Q: What does Boltzmann equation in r2SCAN give for orthorhombic barium cadmium oxide BaCdO2 (Pnma)?
A: The share of the lattice thermal conductivity that is tunnelling between modes at 300 K by the Boltzmann equation in r2SCAN is 8.92 %, the ratio of the best direction's lattice thermal conductivity to the worst's at 300 K by the Boltzmann equation in r2SCAN is 1.15, the lattice thermal conductivity in its worst direction at 300 K by the Boltzmann equation in r2SCAN is 3.48 W/(m K), the mean width of the phonons, as a share of their frequency, at 300 K by the Boltzmann equation in r2SCAN is 3.84 % and the mean lattice thermal conductivity in r2SCAN at 300 K is 3.7 W/(m K).

Q: What does r2SCAN+rVV10 give for monoclinic LiSbO2 (P21/c)?
A: The electron mass within layers is 0.75 m_e, the electron density of states mass is 3.4 m_e, the effective density of conduction states at 300 K is 1.6e+20 per cm³, the distance to the next conduction band is 0.00 eV, the hole mass is 4.4 m_e and the hole mass within layers is 7.9 m_e.

Task: estimate the r2SCAN+DMFT at 600 K with a fixed double counting, paramagnetic result for Lu3ScV4Ge4 (P4mm) (double counting: fixed, bands: r2scan, kelvin: 600).
Answer: paramagnet's gap by DMFT 0.0 eV, mass enhancement by DMFT 1.40, electronic heat capacity coefficient γ by DMFT, per formula unit 50.9 mJ/(mol K²), paramagnet's largest lasting local moment along one axis by DMFT 0.70 μB and largest instantaneous local moment along one axis by DMFT 2.00 μB

Task: estimate the r2SCAN+rVV10 result for monoclinic Yb(OH)2Cl (P21/m) (absolute temperature 300 K).
Answer: lattice thermal conductivity (a) 4.7 W/(m K), lattice thermal conductivity (b) 7.6 W/(m K) and lattice thermal conductivity (c) 3.1 W/(m K)

Q: What does r2SCAN+rVV10 give for rhombohedral CdInSbS (R3m)?
A: The rms displacement along one axis at 298 K (Cd) is 0.143 Å, the rms displacement along one axis at 298 K (In) is 0.133 Å, the rms displacement along one axis at 298 K (Sb) is 0.126 Å and the rms displacement along one axis at 298 K (S) is 0.122 Å.

Q: What does r2SCAN give for rhombohedral SnGeO3 (R-3)?
A: The strongest infrared line is 730 cm-1, the strongest infrared line's intensity is 725 km/mol, the total infrared intensity is 3642 km/mol and the highest polar longitudinal frequency is 882 cm-1.

Q: What does r2SCAN give for tetragonal Y-Pt-Zn compound YPt2Zn9 (I41/amd)?
A: The reflectance (450 nm) is 57 %, the reflectance (550 nm) is 60 %, the reflectance (633 nm) is 64 % and the reflectance (650 nm) is 64 %.

Q: What does r2SCAN+rVV10 give for Ag(110) (Fm-3m) on TiS3(001) (P21/m)?
A: The shortest distance across is 2.57 Å and the interface dipole is -0.760 eV.

Task: estimate the r2SCAN+rVV10 result for K2HgTeSe (P21/m).
Answer: hole mass (along b) 0.25 m_e, hole mass (at 2° from [101]) 2.0 m_e and hole mass (at 16° from [10−1]) 6.1 m_e

Task: estimate the r2SCAN result for hexagonal iron(II) sulfide (FeS) (P63/mmc).
Answer: density of states within about 0.2 eV of the Fermi level 0.830 states/eV per atom and mean Fermi velocity 2.719 10⁵ m/s

Q: What does r2SCAN give for TiFe2P2 (P-3m1)?
A: The electrons per atom (filled shells, Ti 3d) is 3.0, the band centre from the Fermi level (filled shells, Ti 3d) is -2.63 eV, the electrons per atom (filled shells, Fe 3d) is 6.9, the band centre from the Fermi level (filled shells, Fe 3d) is -2.64 eV, the electrons per atom (filled shells, P 3p) is 3.9 and the band centre from the Fermi level (filled shells, P 3p) is -4.88 eV.

Task: estimate the HSE06 + spin-orbit coupling result for holes in sodalite-type Sr4Al6O12Se (remark: The holes are so heavy that they may hop rather than move in bands, which the calculation assumes).
Answer: Seebeck coefficient at 900 K (doping 1e+18 per cm³) 793 μV/K, Seebeck coefficient at 900 K (doping 1e+19 per cm³) 595 μV/K, Seebeck coefficient at 900 K (doping 1e+20 per cm³) 395 μV/K and Seebeck coefficient at 900 K (doping 1e+21 per cm³) 189 μV/K

Q: What does r2SCAN+rVV10 give for orthorhombic strontium palladium arsenide Sr3Pd2As3 (Cmcm)?
A: The unscreened plasma energy of free electrons is 2.24 eV, the least unscreened plasma energy over polarisations is 1.05 eV, the lowest plasmon is 13.42 eV, the sunlight absorbed by an opaque piece is 61 %, the daylight through a 10 nm film is 33 % and the width of hyperbolic range is 0.73 eV.

Q: What does r2SCAN+rVV10 give for InGaSb2(001) (P-4m2) [zincblende (100)] on InPS4(100) (I-4)?
A: The work of separation is 0.49 J/m², the shortest distance across is 2.52 Å and the interface dipole is -1.28 eV.

Q: What does r2SCAN+D3(BJ) give for orthorhombic calcium zirconate (CaZrO3) (Cmcm)?
A: The volume is 12 Å³/atom.
In experiments on CaZrO3 (Pm-3m), the volume is 12.99 Å³/atom (diffraction).

Task: estimate the r2SCAN result for CsCr2TiO8 (C2/m).
Answer: mean field temperature 240 K, Curie Weiss temperature 240 K and magnon bandwidth 379 meV